Computed values

[r2SCAN meta-GGA] wurtzite LaN (remark: without LO-TO splitting): highest zone-center phonon = 388 cm-1
[MACE-MPA-0 (machine-learned potential)] ZnTiP2O8 (space group No. 12) (remark: without LO-TO splitting): highest zone-center phonon = 1073 cm-1
[r2SCAN meta-GGA] wurtzite AlAs (space group P63mc) (remark: without LO-TO splitting): highest zone-center phonon = 366 cm-1 [measured: AlAs (zinc blende, F-43m): highest zone-centre phonon = 363 cm⁻¹ (Raman)]
[r2SCAN meta-GGA] ordered Hg0.4Cd0.6S (space group No. 160), on the lattice of Hg2Zn3S5 (remark: without LO-TO splitting): highest zone-center phonon = 366 cm-1
[r2SCAN meta-GGA] Sc2Se3 (space group No. 70) (remark: without LO-TO splitting): highest zone-center phonon = 298 cm-1
[PET-MAD-S 1.6 (machine-learned potential)] MgZnNa2F6 (space group Fm-3m) (remark: without LO-TO splitting): highest zone-center phonon = 585 cm-1
[r2SCAN meta-GGA] In2HfF11 (space group Ibam) (remark: has imaginary modes; without LO-TO splitting): highest zone-center phonon = 628 cm-1
[DFT (PBEsol)] PtS (space group No. 131) (remark: without LO-TO splitting): highest zone-center phonon = 476 cm-1